DFT results

Within an estimate of Ce³⁺'s light (PBEsol ΔSCF and a learned potential's force constants, scaled to measurement), KBa3CaB3N6 (space group R-3m, no. 166) is found to have an estimated Ce³⁺ 5d→4f emission energy of 2.18 eV.